Within r²SCAN+rVV10, CuSb<sub>6</sub>O<sub>8</sub>(SO<sub>4</sub>)<sub>2</sub> [P-1, triclinic] is found to have a highest lattice vibrational frequency of 1208 cm^-1, a highest zone-center longitudinal optical phonon frequency of 1201 cm^-1, an average phonon wavenumber of 390 cm^-1, a Debye temperature from the mean lattice vibrational frequency of 748 K, a widest gap in the phonon density of states of 214 cm^-1 and a zero-point energy (ZPE) of 72.5 meV atom⁻¹. Within r2SCAN meta-GGA, CaZn<sub>2</sub>(O<sub>2</sub>)(PO<sub>4</sub>)<sub>2</sub> [C2/c, monoclinic] is found to have a highest lattice vibrational frequency of 1611 cm^-1, an average phonon wavenumber of 441 cm^-1, a Debye temperature from the mean lattice vibrational frequency of 846 K, a widest gap in the phonon density of states of 435 cm^-1, a zero-point energy (ZPE) of 82.1 meV atom⁻¹ and a specific isochoric heat capacity c<sub>v</sub> at T = 298 K of 0.666 J/(g K). Within r²SCAN+U, MgNiO<sub>2</sub> [R-3m, rhombohedral] is found to have a highest lattice vibrational frequency of 664 cm^-1, a highest zone-center longitudinal optical phonon frequency of 650 cm^-1, an average phonon wavenumber of 364 cm^-1, a Debye temperature from the mean lattice vibrational frequency of 697 K, a widest gap in the phonon density of states of 0 cm^-1 and a zero-point energy (ZPE) of 67.6 meV atom⁻¹. olivine-type Er<sub>2</sub>ZnS<sub>4</sub> was studied in r2SCAN meta-GGA, where its highest lattice vibrational frequency equals 373 cm^-1, its average phonon wavenumber equals 188 cm^-1, its Debye temperature from the mean lattice vibrational frequency equals 361 K, its widest gap in the phonon density of states equals 14 cm^-1, its zero-point energy (ZPE) equals 35.0 meV atom⁻¹ and its specific isochoric heat capacity c<sub>v</sub> at T = 298 K equals 0.304 J/(g K). Within r²SCAN+rVV10, Bi2AsS2 [C2/m] is found to have a highest lattice vibrational frequency of 325 cm^-1, a highest zone-center longitudinal optical phonon frequency of 301 cm^-1, an average phonon wavenumber of 146 cm^-1, a Debye temperature from the mean lattice vibrational frequency of 280 K, a widest gap in the phonon density of states of 25 cm^-1 and a zero-point energy (ZPE) of 27.2 meV atom⁻¹. LaY<sub>3</sub>O<sub>6</sub> [Ia-3, cubic] was studied in r2SCAN meta-GGA, where its highest lattice vibrational frequency equals 605 cm^-1, its highest zone-center longitudinal optical phonon frequency equals 605 cm^-1, its average phonon wavenumber equals 300 cm^-1, its Debye temperature from the mean lattice vibrational frequency equals 576 K, its widest gap in the phonon density of states equals 26 cm^-1 and its zero-point energy (ZPE) equals 55.9 meV atom⁻¹. Ag2Mg3F8 [C2/m] was studied in r2SCAN meta-GGA, where its highest lattice vibrational frequency equals 575 cm^-1, its highest zone-center longitudinal optical phonon frequency equals 575 cm^-1, its average phonon wavenumber equals 271 cm^-1, its Debye temperature from the mean lattice vibrational frequency equals 520 K, its widest gap in the phonon density of states equals 0 cm^-1 and its zero-point energy (ZPE) equals 50.4 meV atom⁻¹. Within r2SCAN meta-GGA, CuMnCr<sub>4</sub>Se<sub>8</sub> [F-43m, cubic] is found to have a highest lattice vibrational frequency of 275 cm^-1, an average phonon wavenumber of 171 cm^-1, a Debye temperature from the mean lattice vibrational frequency of 328 K, a widest gap in the phonon density of states of 8 cm^-1, a zero-point energy (ZPE) of 31.8 meV atom⁻¹ and a specific isochoric heat capacity c<sub>v</sub> at T = 298 K of 0.342 J/(g K). Within r²SCAN+U, Na5MnO4 [Pmn21] is found to have a highest lattice vibrational frequency of 612 cm^-1, a highest zone-center longitudinal optical phonon frequency of 611 cm^-1, an average phonon wavenumber of 273 cm^-1, a Debye temperature from the mean lattice vibrational frequency of 524 K, a widest gap in the phonon density of states of 33 cm^-1 and a zero-point energy (ZPE) of 50.8 meV atom⁻¹. Within r2SCAN meta-GGA, Na<sub>3</sub>Li<sub>3</sub>Sc<sub>2</sub>F<sub>12</sub> [Ia-3d, cubic] is found to have a highest lattice vibrational frequency of 633 cm^-1, a highest zone-center longitudinal optical phonon frequency of 633 cm^-1, an average phonon wavenumber of 286 cm^-1, a Debye temperature from the mean lattice vibrational frequency of 548 K, a widest gap in the phonon density of states of 49 cm^-1 and a zero-point energy (ZPE) of 53.1 meV atom⁻¹. Within r2SCAN meta-GGA, La<sub>2</sub>ScAlO<sub>6</sub> [P2<sub>1</sub>/c, monoclinic] is found to have a highest lattice vibrational frequency of 720 cm^-1, an average phonon wavenumber of 343 cm^-1, a Debye temperature from the mean lattice vibrational frequency of 658 K, a widest gap in the phonon density of states of 30 cm^-1, a zero-point energy (ZPE) of 63.8 meV atom⁻¹ and a specific isochoric heat capacity c<sub>v</sub> at T = 298 K of 0.436 J/(g K). Within r²SCAN+U, Cs<sub>2</sub>NiF<sub>6</sub> (cesium hexafluoronickelate(IV)) [Fm-3m, cubic] is found to have a highest lattice vibrational frequency of 664 cm^-1, a highest zone-center longitudinal optical phonon frequency of 664 cm^-1, an average phonon wavenumber of 264 cm^-1, a Debye temperature from the mean lattice vibrational frequency of 506 K, a widest gap in the phonon density of states of 163 cm^-1 and a zero-point energy (ZPE) of 49.1 meV atom⁻¹. Cu<sub>4</sub>TiTe<sub>4</sub> [I-42m, tetragonal] was studied in r2SCAN meta-GGA, where its highest lattice vibrational frequency equals 291 cm^-1, its highest zone-center longitudinal optical phonon frequency equals 285 cm^-1, its average phonon wavenumber equals 137 cm^-1, its Debye temperature from the mean lattice vibrational frequency equals 263 K, its widest gap in the phonon density of states equals 86 cm^-1 and its zero-point energy (ZPE) equals 25.5 meV atom⁻¹. Within r2SCAN meta-GGA, LuZnPO [R-3m] is found to have a highest lattice vibrational frequency of 573 cm^-1, a highest zone-center longitudinal optical phonon frequency of 573 cm^-1, an average phonon wavenumber of 240 cm^-1, a Debye temperature from the mean lattice vibrational frequency of 461 K, a widest gap in the phonon density of states of 44 cm^-1 and a zero-point energy (ZPE) of 44.7 meV atom⁻¹. Ruddlesden-Popper SrLa<sub>2</sub>Al<sub>2</sub>O<sub>7</sub> was studied in r2SCAN meta-GGA, where its highest lattice vibrational frequency equals 807 cm^-1, its highest zone-center longitudinal optical phonon frequency equals 807 cm^-1, its average phonon wavenumber equals 347 cm^-1, its Debye temperature from the mean lattice vibrational frequency equals 666 K, its widest gap in the phonon density of states equals 16 cm^-1 and its zero-point energy (ZPE) equals 64.5 meV atom⁻¹. Experiment gives SrLa2Al2O7 (I4/mmm) a Debye temperature of 586 K (polycrystal, 88.1% dense, from elastic constants, ultrasonic sound velocities). ZnAlF5·2H2O [Imma] was studied in r2SCAN meta-GGA, where its highest lattice vibrational frequency equals 3673 cm^-1, its highest zone-center longitudinal optical phonon frequency equals 3673 cm^-1, its average phonon wavenumber equals 749 cm^-1, its Debye temperature from the mean lattice vibrational frequency equals 1438 K, its widest gap in the phonon density of states equals 1843 cm^-1 and its zero-point energy (ZPE) equals 139.4 meV atom⁻¹. YCu<sub>2</sub>Si<sub>2</sub> [I4/mmm, tetragonal] was studied in r2SCAN meta-GGA, where its highest lattice vibrational frequency equals 448 cm^-1, its average phonon wavenumber equals 219 cm^-1, its Debye temperature from the mean lattice vibrational frequency equals 419 K, its widest gap in the phonon density of states equals 104 cm^-1, its zero-point energy (ZPE) equals 40.7 meV atom⁻¹ and its specific isochoric heat capacity c<sub>v</sub> at T = 298 K equals 0.412 J/(g K). BiMgO(PO<sub>4</sub>) [P2<sub>1</sub>/c, monoclinic] was studied in r2SCAN meta-GGA, where its highest lattice vibrational frequency equals 1130 cm^-1, its highest zone-center longitudinal optical phonon frequency equals 1130 cm^-1, its average phonon wavenumber equals 435 cm^-1, its Debye temperature from the mean lattice vibrational frequency equals 834 K, its widest gap in the phonon density of states equals 329 cm^-1 and its zero-point energy (ZPE) equals 80.9 meV atom⁻¹. Within r²SCAN+U, RbNa7Co2O6 [C2/m] is found to have a highest lattice vibrational frequency of 687 cm^-1, a highest zone-center longitudinal optical phonon frequency of 687 cm^-1, an average phonon wavenumber of 250 cm^-1, a Debye temperature from the mean lattice vibrational frequency of 480 K, a widest gap in the phonon density of states of 41 cm^-1 and a zero-point energy (ZPE) of 46.6 meV atom⁻¹. Within r²SCAN+U, SrNiRuO<sub>6</sub> [C2, monoclinic] (remark: has imaginary modes; may be too low, without LO-TO splitting) is found to have a highest lattice vibrational frequency of 710 cm^-1. Within r2SCAN meta-GGA, Tl<sub>2</sub>TiO<sub>3</sub> [Pnma, orthorhombic] is found to have a highest lattice vibrational frequency of 790 cm^-1, an average phonon wavenumber of 265 cm^-1, a Debye temperature from the mean lattice vibrational frequency of 508 K, a widest gap in the phonon density of states of 41 cm^-1, a zero-point energy (ZPE) of 49.2 meV atom⁻¹ and a specific isochoric heat capacity c<sub>v</sub> at T = 298 K of 0.248 J/(g K). monoclinic MnSb<sub>2</sub>S<sub>4</sub> was studied in r²SCAN+rVV10, where its highest lattice vibrational frequency equals 336 cm^-1, its highest zone-center longitudinal optical phonon frequency equals 336 cm^-1, its average phonon wavenumber equals 172 cm^-1, its Debye temperature from the mean lattice vibrational frequency equals 330 K, its widest gap in the phonon density of states equals 0 cm^-1 and its zero-point energy (ZPE) equals 32.0 meV atom⁻¹. Within r2SCAN meta-GGA, anatase hafnium oxide is found to have a highest lattice vibrational frequency of 807 cm^-1, a highest zone-center longitudinal optical phonon frequency of 772 cm^-1, an average phonon wavenumber of 356 cm^-1, a Debye temperature from the mean lattice vibrational frequency of 684 K, a widest gap in the phonon density of states of 0 cm^-1 and a zero-point energy (ZPE) of 66.3 meV atom⁻¹. In the lab, HfO2 (P21/c) shows a Debye temperature of 484 K (polycrystal, from elastic constants, from sonic-resonance elastic moduli). Ba<sub>4</sub>Fe<sub>2</sub>S<sub>4</sub>I<sub>5</sub> [I4/m, tetragonal] was studied in r²SCAN+rVV10, where its highest lattice vibrational frequency equals 401 cm^-1, its average phonon wavenumber equals 134 cm^-1, its Debye temperature from the mean lattice vibrational frequency equals 258 K, its widest gap in the phonon density of states equals 33 cm^-1, its zero-point energy (ZPE) equals 25.0 meV atom⁻¹ and its specific isochoric heat capacity c<sub>v</sub> at T = 298 K equals 0.249 J/(g K). LaTa3O9 [Pnma] was studied in r2SCAN meta-GGA, where its highest lattice vibrational frequency equals 906 cm^-1, its average phonon wavenumber equals 364 cm^-1, its Debye temperature from the mean lattice vibrational frequency equals 699 K, its widest gap in the phonon density of states equals 0 cm^-1, its zero-point energy (ZPE) equals 67.8 meV atom⁻¹ and its specific isochoric heat capacity c<sub>v</sub> at T = 298 K equals 0.297 J/(g K). Mo₂DyCsO₈ [P2/c, #13] was studied in r2SCAN meta-GGA, where its highest lattice vibrational frequency equals 970 cm^-1, its average phonon wavenumber equals 356 cm^-1, its Debye temperature from the mean lattice vibrational frequency equals 683 K, its widest gap in the phonon density of states equals 240 cm^-1, its zero-point energy (ZPE) equals 66.2 meV atom⁻¹ and its specific isochoric heat capacity c<sub>v</sub> at T = 298 K equals 0.370 J/(g K). Within r²SCAN+U, CrO(PO<sub>4</sub>) [Pnma, orthorhombic] is found to have a highest lattice vibrational frequency of 1181 cm^-1, a highest zone-center longitudinal optical phonon frequency of 1175 cm^-1, an average phonon wavenumber of 505 cm^-1, a Debye temperature from the mean lattice vibrational frequency of 969 K, a widest gap in the phonon density of states of 280 cm^-1 and a zero-point energy (ZPE) of 94.0 meV atom⁻¹. Sr<sub>6</sub>Ni<sub>5</sub>O<sub>15</sub> [R32, rhombohedral] was studied in r²SCAN+U, where its highest lattice vibrational frequency equals 692 cm^-1, its highest zone-center longitudinal optical phonon frequency equals 681 cm^-1, its average phonon wavenumber equals 339 cm^-1, its Debye temperature from the mean lattice vibrational frequency equals 649 K, its widest gap in the phonon density of states equals 49 cm^-1 and its zero-point energy (ZPE) equals 63.0 meV atom⁻¹.